Simulation summary

C₁₈H₁₂CrF₆ (space group P1̄) by r²SCAN+rVV10 => Pugh's ductility index (B/G) 2.13, P-wave velocity V_P 3.32 km s⁻¹, v_t 1.79 km s⁻¹, average elastic wave velocity v_m 1.99 km s⁻¹, T_D 278 K, amorphous limit of the lattice thermal conductivity 0.84 W/mK
Sr2Pd3CuSi2 (space group P3m1) by r²SCAN (remark: metallic, and in good metals electrons carry most of the heat) => Pugh's ductility index (B/G) 2.60, P-wave velocity V_P 4.28 km s⁻¹, v_t 2.16 km s⁻¹, average elastic wave velocity v_m 2.42 km s⁻¹, T_D 262 K, amorphous limit of the lattice thermal conductivity 0.63 W/mK
Rb₂CuCl₃ (space group Pnma) by r²SCAN+rVV10 => Pugh's ductility index (B/G) 2.07, P-wave velocity V_P 3.38 km s⁻¹, v_t 1.83 km s⁻¹, average elastic wave velocity v_m 2.04 km s⁻¹, T_D 201 K, amorphous limit of the lattice thermal conductivity 0.43 W/mK
La5Bi3 (space group P63/mcm) by r²SCAN+rVV10 (remark: metallic, and in good metals electrons carry most of the heat) => Pugh's ductility index (B/G) 1.91, P-wave velocity V_P 3.38 km s⁻¹, v_t 1.88 km s⁻¹, average elastic wave velocity v_m 2.09 km s⁻¹, T_D 192 K, amorphous limit of the lattice thermal conductivity 0.38 W/mK
La₃Ru₈B₆ (space group Fmmm) by r²SCAN (remark: metallic, and in good metals electrons carry most of the heat) => Pugh's ductility index (B/G) 2.69, P-wave velocity V_P 5.75 km s⁻¹, v_t 2.87 km s⁻¹, average elastic wave velocity v_m 3.22 km s⁻¹, T_D 397 K, amorphous limit of the lattice thermal conductivity 1.1 W/mK; vs expt.: Debye temperature = 307 K (Ca3Rh8B6-type orthorhombic, ceramic, calorimetric, heat capacity)
Mn2Pd3Cu2 (space group C2/m) by r²SCAN (remark: metallic, and in good metals electrons carry most of the heat) => Pugh's ductility index (B/G) 2.84, P-wave velocity V_P 4.80 km s⁻¹, v_t 2.35 km s⁻¹, average elastic wave velocity v_m 2.64 km s⁻¹, T_D 327 K, amorphous limit of the lattice thermal conductivity 0.91 W/mK
YNpO₄(OH)₂ (space group P1̄) by r²SCAN => Pugh's ductility index (B/G) 1.42, P-wave velocity V_P 3.75 km s⁻¹, v_t 2.26 km s⁻¹, average elastic wave velocity v_m 2.50 km s⁻¹, T_D 321 K, amorphous limit of the lattice thermal conductivity 0.86 W/mK
Sc₅Co₄Cu (space group P4/mmm) by r²SCAN (remark: metallic, and in good metals electrons carry most of the heat) => Pugh's ductility index (B/G) 1.70, P-wave velocity V_P 5.65 km s⁻¹, v_t 3.24 km s⁻¹, average elastic wave velocity v_m 3.60 km s⁻¹, T_D 427 K, amorphous limit of the lattice thermal conductivity 1.1 W/mK
BaAg6O4 (space group Pnna) by r²SCAN => Pugh's ductility index (B/G) 4.80, P-wave velocity V_P 3.22 km s⁻¹, v_t 1.30 km s⁻¹, average elastic wave velocity v_m 1.47 km s⁻¹, T_D 169 K, amorphous limit of the lattice thermal conductivity 0.48 W/mK
Zr₂PdPt (space group Pmn2₁) by r²SCAN (remark: metallic, and in good metals electrons carry most of the heat) => Pugh's ductility index (B/G) 3.83, P-wave velocity V_P 4.54 km s⁻¹, v_t 2.00 km s⁻¹, average elastic wave velocity v_m 2.26 km s⁻¹, T_D 252 K, amorphous limit of the lattice thermal conductivity 0.67 W/mK
ScHfBi (space group I4/mmm) by r²SCAN (remark: metallic, and in good metals electrons carry most of the heat) => Pugh's ductility index (B/G) 2.29, P-wave velocity V_P 3.66 km s⁻¹, v_t 1.92 km s⁻¹, average elastic wave velocity v_m 2.15 km s⁻¹, T_D 222 K, amorphous limit of the lattice thermal conductivity 0.50 W/mK
Y3MoO6 (space group R-3) by r²SCAN+U => Pugh's ductility index (B/G) 2.62, P-wave velocity V_P 6.70 km s⁻¹, v_t 3.37 km s⁻¹, average elastic wave velocity v_m 3.78 km s⁻¹, T_D 464 K, amorphous limit of the lattice thermal conductivity 1.3 W/mK